1. BaSrIr2 (Pmc21): r2SCAN a-axis lattice constant 4.578 Å, b-axis lattice constant 5.793 Å, c lattice constant 8.853 Å, density 8.621 g cm⁻³, ⟨d_NN⟩ 2.766 Å, mean interatomic distance between barium and its 13 nearest neighbouring atoms 3.653 Å
2. Ba2HgS5 (Pnma): revPBE a-axis lattice constant 12.357 Å, b-axis lattice constant 8.979 Å, c lattice constant 8.645 Å [measured: a = 12.19, b = 8.677, c = 8.371 Å (293 K, diffraction, on the paper's own axes)]